DFT results

Crystal, Space group, System, Theory, Remark, Result, observed
Ba3Nb6O26Si4, P-62m, -, r2SCAN, -, largest electronic linear electro-optic coefficient r^el 0.37 pm/V, -
GaLaOS2, Pbcm, interstitial H (H_i), HSE06, -, ε(+1/-1) − Ev 2.05 eV; Ec − ε(+1/-1) 0.99 eV, -
Ag2Ga2S3Te, C2, vacancy on the Ga sublattice (VGa), HSE06, further charges may be stable, ε(+1/-1) − Ev 0.75 eV; Ec − ε(+1/-1) 1.17 eV; ε(-1/-2) − Ev 1.35 eV; Ec − ε(-1/-2) 0.56 eV; ε(-2/-3) − Ev 1.50 eV; Ec − ε(-2/-3) 0.42 eV, -
GaGeMn6, P-6m2, -, r2SCAN, -, number of 4s electrons per germanium atom in filled states 1.5; band center ε_4s − EF of occupied Ge states -9.56 eV; number of 4p electrons per germanium atom in filled states 3.5; band center ε_4p − EF of occupied Ge states -4.05 eV, -
hexagonal LiSbZn, -, -, r2SCANh, -, "calculated direct gap Eg,dir 1.236 eV", -
KS4SiY, P2_1, -, r2SCAN, signs depend on the cell's orientation, second harmonic generation (SHG) coefficient d22 4.69 pm/V; second harmonic generation (SHG) coefficient d23 -1.68 pm/V; second harmonic generation (SHG) coefficient d16 -1.50 pm/V; second harmonic generation (SHG) coefficient d14 0.48 pm/V, -
O2Ru, P4_2/mnm, dilute In impurity, r2SCAN, it replaces Ru, dissolution enthalpy under solute-saturated conditions 1.01 eV; solute relaxation volume 7.2 Å³ per solute atom, -
Cu2GaSc3 (10-13) surface, P-3m1, -, r2SCAN, -, surface formation energy 1.51 J/m², -
NbTe8V7, C2/m, -, r2SCAN+rVV10, -, bulk modulus 71 GPa, -
LuO8Ta2Y, C2, -, HSE06, -, ΔEf -3.38 eV per atom, -
Pd6S, P-31c, -, r2SCAN, -, interband ε2 at 0.5 eV 65; interband ε2 at 0.75 eV 47; interband ε2 at 1 eV 44; interband ε2 at 1.25 eV 39; interband ε2 at 1.5 eV 28; interband ε2 at 2 eV 20, -
NbO5Ta, Cc, -, r2SCAN, -, number of 5d electrons per tantalum atom in filled states 2.3; normalized first moment of the occupied Ta 5d projected density of states about the VBM -3.83 eV; number of 4d electrons per niobium atom in filled states 2.5; normalized first moment of the occupied Nb 4d projected density of states about the VBM -3.71 eV; number of 2p electrons per oxygen atom in filled states 4.8; normalized first moment of the occupied O 2p projected density of states about the VBM -2.45 eV, -
GeO2V, C2/m, -, r2SCAN+U, -, slope of ln(magnetic moment) vs. ln(volume) 0.30; B 128 GPa, -
CsGaS2-mC16, C2/c, conduction electrons, HSE06 + spin-orbit coupling, -, Seebeck coefficient at 900 K and a carrier concentration of 1e+18 cm⁻³ -712 μV K⁻¹; Seebeck coefficient at 900 K and a carrier concentration of 1e+19 cm⁻³ -514 μV K⁻¹; Seebeck coefficient at 900 K and a carrier concentration of 1e+20 cm⁻³ -320 μV K⁻¹, -
Sb2S2Se, R-3m, -, PET-OMat-S+D3(BJ) (machine-learned potential), -, ΔEf -0.30 eV per atom, -
Ge12InNi4Yb7, P4/m, -, r2SCAN, -, number of 5d electrons per ytterbium atom in filled states 2.0; band center ε_5d − EF of occupied Yb states -3.99 eV; number of 4f electrons per ytterbium atom in filled states 13.7; band center ε_4f − EF of occupied Yb states -0.34 eV; number of 3d electrons per nickel atom in filled states 8.9; band center ε_3d − EF of occupied Ni states -2.38 eV, -
AgF3H2, C2/c, -, r2SCAN + spin-orbit coupling, -, spin-splitting energy ΔE (VB) 0.00 meV; valence-band spin-splitting strength αv 0.00 eV Å; SOC-induced conduction-band spin splitting 0.00 meV; spin-splitting coefficient αCB 0.00 eV Å, -
Ca2VNi2, C2/m, -, PBEsol, -, longitudinal acoustic velocity (polycrystalline average) 4.949 km/s; polycrystalline transverse sound velocity 2.600 km/s; θD^el 324.8 K, -
CeF5Li, I4_1/a, -, r2SCAN, -, r2SCAN band gap without spin-orbit coupling 2.76 eV, -
CdPb3Se2Te2, R-3m, -, PBEsol, -, harmonic average of the effective mass of holes over crystal directions 0.399 m_e, -
Pm-3m SrTl(111) on P63/mmc AgCoO2(0001), -, -, r2SCAN+rVV10, -, shortest distance across the interface 2.39 Å; interface dipole barrier -1.11 eV, -
Ba2BiO6Ta, C2/m, uniaxial [001] strain of -0.75%, evGW0@PBEsol, -, "calculated direct gap Eg,dir 3.683 eV; median energy of optical excitations 8.102 eV", "Ba2BiO6Ta (R-3): band gap = 3.2 eV (film, 40 nm, optical absorption)"
WIr, Cmmm, +1.5% shear strain between [001] and [100], r2SCAN, -, avg. NN distance rNN 2.666 Å; min. Ir–1NN distance 2.669 Å; maximum distance from Ir to its first-shell neighbors 2.787 Å, -
Cu2MgSiSe3S, Cm, -, r2SCAN, -, effective mass of electrons 0.21 m_e, -
amorphous Si52Ca48 oxide, -, -, r2SCAN+rVV10, a learned potential made the glass, mass density 2.774 g/cm^3; E-modulus 66.460 GPa; mean coordination of the cations 4.987; mean bond length ⟨d⟩ 2.064 Å; formation energy -3.198 eV per atom, -
CsErTa6Br18, P-31c, -, r2SCAN+rVV10, -, ΔEf -1.30 eV per atom, -
NbP, P-6m2, -, r2SCAN, -, high-energy cut-off of the phonon spectrum 49 meV, -
KNp3S8Tl2, R3m, -, r2SCAN+rVV10, -, DOS at the Fermi level (SOC included) 0.35 per eV per atom, -
HfPd6Y, P4/mmm, -, r2SCAN, -, stiffness coefficient c11 242 GPa; stiffness coefficient c12 124 GPa; stiffness coefficient c13 122 GPa; stiffness coefficient c33 238 GPa; stiffness coefficient c44 88.6 GPa; stiffness coefficient c66 93.0 GPa, -
Ag8SrZn4, I4/mmm, -, r2SCAN, -, stiffness coefficient c11 139 GPa; stiffness coefficient c12 57.8 GPa; stiffness coefficient c13 62.0 GPa; stiffness coefficient c33 132 GPa; stiffness coefficient c44 16.7 GPa; stiffness coefficient c66 24.3 GPa, -
Nb7Ta2Ti3, Immm, -, r2SCAN, -, unscreened Drude plasma energy 5.76 eV; lowest principal unscreened plasma frequency 4.76 eV; lowest-energy plasmon 10.53 eV; −Re(ε)/Im(ε) at a wavelength of 633 nm 0.45; solar-weighted absorptance of an optically thick sample 31 %; luminous transmittance of a 10 nm thick film 30 %, -
Ga2InN3, Cmc2_1, "N self-interstitial (N_i), atomic chemical potentials pinned by the products of host decomposition", r2SCAN with HSE06 band edges, further charges may be stable, defect formation energy of the +2 charge state for EF at the valence band edge 2.02 eV; defect formation energy of the +1 charge state for EF at the valence band edge 2.45 eV; defect formation energy of the 0 charge state for EF at the valence band edge 4.17 eV; defect formation energy of the -1 charge state for EF at the valence band edge 6.70 eV, -